Electron mass: calculated and measured

zinc-blende CuBr. Calculations give 0.126 m_e with DFT (PBE), 0.113 m_e with DFT (PBEsol) and 0.187 m_e with r2SCAN+D3(BJ). Measurements give 0.25 m_e (cubic (Td), single crystal), 0.21 m_e (quoted handbook value), 0.28 m_e and 0.2 m_e (zincblende).

zinc-blende GaAs. Calculations give 0.051 m_e with r2SCAN meta-GGA, 0.026 m_e with DFT-LDA and 0.026 m_e with DFT (PBE). In the lab it is 0.067 m_e (bulk) and 0.07 m_e (band edge).

Mg2Pb (Fm-3m). Calculations give 0.25 m_e with r2SCAN meta-GGA. Measurements give 0.04 m_e.

wurtzite CdS. Calculations give 0.106 m_e with DFT-LDA, 0.123 m_e with DFT (PBE) and 0.169 m_e with HSE06 hybrid DFT. In the lab it is 0.2 m_e (0 K) and 0.21 m_e (average weighted mass).

zinc-blende GaP. Calculations give 0.345 m_e with mBJ, 0.308 m_e with DFT-LDA and 0.307 m_e with r2SCAN meta-GGA. In the lab it is 0.35 m_e (zincblende, X minimum), 0.25 m_e (n-type, cyclotron mass, B along [100], pulsed-field cyclotron resonance) and 0.34 m_e (zincblende).

InSe (R3m). Calculations give 0.1 m_e with GLLB-SC and 0.067 m_e with PBE+D3(BJ). In the lab it is 0.081 m_e (layered, along c, cyclotron resonance), 0.124 m_e (layered, single crystal, in the basal plane, 4 K, oscillatory magnetoabsorption with nonparabolicity fit), 0.138 m_e (gamma polytype, rhombohedral, in the basal plane, cyclotron mass measurement) and 0.141 m_e (in the basal plane).

InSb-I. Calculations give 0.015 m_e with r2SCAN+rVV10. Measurements give 0.014 m_e (cubic), 0.013 m_e (zinc blende, microwave cyclotron resonance), 0.0136 m_e (300 K, density-of-states, per valley) and 0.0145 m_e (zinc blende, single crystal, 300 K).

zinc-blende InAs (F-43m). Calculations give 0.03 m_e with HSE06 with spin-orbit coupling where it matters, over all directions and 0.017 m_e with r2SCAN+rVV10. In the lab it is 0.024 m_e (at Γ) and 0.023 m_e (bulk).

chlorargyrite (AgCl). Calculations give 0.27 m_e with DFT (PBE), 0.286 m_e with r2SCAN meta-GGA and 0.247 m_e with DFT-LDA. Measurements give 0.3988 m_e (cyclotron resonance).

cubic In2O3. Calculations give 0.199 m_e with r2SCAN meta-GGA, 0.146 m_e with DFT-LDA and 0.167 m_e with DFT (PBEsol). Measurements give 0.3 m_e (crystalline).

nantokite (CuCl). Calculations give 0.173 m_e with DFT-LDA, 0.203 m_e with DFT (PBEsol) and 0.275 m_e with r2SCAN+D3(BJ). In the lab it is 0.43 m_e and 0.4 m_e (cubic (Td), single crystal).

InS (Pnnm). Calculations give 0.453 m_e with HSE06 hybrid DFT, 0.411 m_e with DFT (PBE) and 0.236 m_e with DFT (PBEsol). Measurements give 0.4 m_e (orthorhombic).